PdTiZr in P4/nmm, +1.6% (001) biaxial strain, out-of-plane dimension fixed | MACE-MPA-0 (machine-learned potential) | frequency of the lowest Γ-point optical mode (negative values denote imaginary frequencies) 73.29 cm-1
CsCu5O3 in P-3m1, (0001) surface | r2SCAN+U+rVV10 | surface energy 0.24 J m⁻²
HfTi5Al3 in P63/mcm | DFT (r2SCAN) | Fermi-level DOS projected onto Hf 5d orbitals (per eV per Hf atom) 0.85 | Fermi-level DOS projected onto Ti 3d orbitals (per eV per Ti atom) 1.40 | Fermi-level DOS projected onto Al 3p orbitals (per eV per Al atom) 0.19
PdBaS2 in Cmcm, Y(Ba), growth conditions giving the lowest defect formation energy | r2SCAN+rVV10 with HSE06 band edges (remark: further charges may be stable) | defect formation energy of the +1 charge state for E_F at the valence band edge 0.31 eV
SnZnNi2 in Fm-3m | DFT (r2SCAN) | volume per atom 13.4 Å³ per atom
SnSc2CaO6 in R3 | DFT-PBEsol | volume per atom 12.3 Å³ per atom
Sm2O2Te in I4/mmm | DFT (r2SCAN) | volume per atom 20.4 Å³ per atom [experiment: volume = 20.23 Å³/atom (diffraction)]
MnRhGe in P63/mmc | DFT (r2SCAN) | largest site-resolved magnetic moment 3.91 μB | magnetic polarization J 1.08 T | magnitude of the spin polarisation P at the Fermi energy 9 % | energetic preference for ferromagnetism over the lowest-lying alternative ordering 42 meV per magnetic atom
melt-quenched amorphous Ta2O5-TiO2-TeO2 (molar ratio 19.8:33.5:46.7) | r2SCAN with HSE06's shift (remark: a learned potential made the glass) | calculated optical band gap E_g from the Tauc plot 3.810 eV | n (λ = 633 nm) 2.184
ZrSc2N2 in R-3m | DFT (r2SCAN) | real permittivity ε′ at 633 nm -2.3 | absorptive part ε_2 of the complex permittivity for 633 nm light 12
Cd3Hg2S2Te3 in R3m | Stillinger-Weber (force field) | volume per atom 30.0 Å³ per atom
UAuCsS3 in Cmcm | r2SCAN+rVV10 | magnetic moment 0.33 Bohr magnetons per atom
Ca2PdZn3 in R-3m | MACE-MPA-0 (machine-learned potential) | frequency of the lowest Γ-point optical mode (negative values denote imaginary frequencies) 84.27 cm-1
Sn3La6N2 in I4/mmm | DFT (r2SCAN) | magnetic moment 0.00 Bohr magnetons per atom
AgMg3(CO3)4 in C2 | DFT (r2SCAN) | average phonon frequency 570 cm-1 | Debye temp. (from avg. phonon frequency) 1093 K | widest gap in the phonon density of states 255 cm-1 | phonon zero-point energy E_ZP 106.0 meV/atom | specific heat at constant volume at 298 K 0.729 J/(g K)
C8H8DyNO9(101) in P-1, terminated by O over O and H | r2SCAN+rVV10 (remark: 4f levels left out) | mean of the two principal surface stresses (tension positive) 0.2 N/m
SnP2S6 in R3 | hybrid DFT (HSE06) | calculated direct gap E_g^dir 2.37 eV
In2SrF8 in C2/m | DFT (r2SCAN) | calculated direct gap E_g^dir 4.90 eV
RhCuLa2O6 in R-3 | DFT (r2SCAN) | distance to the convex hull 11 meV/atom | cohesive energy of the solid 5.74 eV/atom | density 7.41 g/cm3
VLaF5 in C2/c | r2SCAN+U | N_V (300 K) 6.6e+20 cm^-3 | valence-band separation E_v1 − E_v2 within the VBM spin channel 0.10 eV
In2B2PAs3 in Cm | optB88-vdW | calculated bandgap energy 0.00 eV
hafnium silicon telluride in P4/nmm, holes in the valence band | r2SCAN + SOC (remark: The undoped crystal's own electrons and holes change the coefficient by 10 μV/K or more up to 10²¹ per cm³ at 300 K, up to 10²¹ at 600 K and up to 10²¹ at 900 K, and the second set's often at heavier doping and lower temperature too. Those values, of which some even have their sign reversed, hang on the overlap, and on giving electrons and holes the same relaxation time. r2SCAN can close a real gap. HSE06 gives these bands no gap) | thermopower at room temperature for a doping level of 1e+18 cm⁻³ -2 μV K⁻¹ | thermopower at room temperature for a doping level of 1e+19 cm⁻³ -2 μV K⁻¹
strontium stannate in Imma | DFT (r2SCAN) | electron m* (∥ a) 0.30 m0 | electron effective mass along the b axis 0.35 m0 | m_e*[001] 0.37 m0
PdRh3La2Ge4 in P-4m2 | DFT (r2SCAN) | reflectivity (450 nm) 42 % | reflectivity (550 nm) 42 % | reflectivity (633 nm) 50 % | reflectivity (650 nm) 53 %
Nb2VSe2S4 in P3m1 | r2SCAN+rVV10 | magnetic moment 0.29 Bohr magnetons per atom
TaHf2SSe5 in Cm, freestanding sheet, 2-layer stack | HSE12s | calculated bandgap energy 0.00 eV
Zn3CdS3Te in P3m1, external pressure of 1 GPa | DFT-PBEsol | volume per atom 22.3 Å³ per atom
AgZr2(PO4)3 in R-3c, O vacancy, site 36f at 0.02 0.2 0.2 | r2SCAN with HSE06 band edges (remark: further charges may be stable) | no-phonon line energy for hole trapping by the defect in charge state -1 4.61 eV | relaxation energy E_rel (hole capture, initial charge -1) 1.42 eV | mean energy of the phonons coupled to hole capture by a centre of charge -1 67 meV | ΔE_b (classical, nonradiative hole capture, q = -1) 1.79 eV | emission peak energy for radiative hole capture in charge state -1 3.18 eV | luminescence band width at room temperature for capture of a hole by the defect with charge -1 0.78 eV
cubic NbSrO3 | hybrid DFT (HSE06) | calculated bandgap energy 0.00 eV
tetragonal Sr4P2O(001)/B1 CdO(100) | r2SCAN+rVV10 | ideal work of separation (W_sep) 0.964 J m⁻² | shortest interatomic distance across the interface 2.46 Å | interface dipole Δ -0.688 eV
Ta4Mn3Os in Pmmm | DFT (r2SCAN) | E_form -0.20 eV/atom
gamma-silicon nitride in Fd-3m, +0.8% uniaxial deformation along [001] | DFT (r2SCAN) | frequency of the lowest Γ-point optical mode (negative values denote imaginary frequencies) 314.4 cm-1 | average lattice thermal conductivity at room temperature 113.6 W/(m·K) | basal-plane (⊥ c) lattice thermal conductivity at room temperature 114.1 W/(m·K) | c-axis lattice thermal conductivity at room temperature 112.6 W/(m·K) | mean κ_lat of the monoisotopic crystal at room temperature 116.9 W/(m·K) [experiment: unstrained Si3N4 (P63/m): thermal conductivity = 30 W/(m K) (ceramic, hot-pressed with sintering aids), thermal conductivity = 69 W/(m K) (in the basal plane, 300 K); unstrained Si3N4 (β, P63/m): thermal conductivity = 180 W/(m K) (along c, from thermal diffusivity)]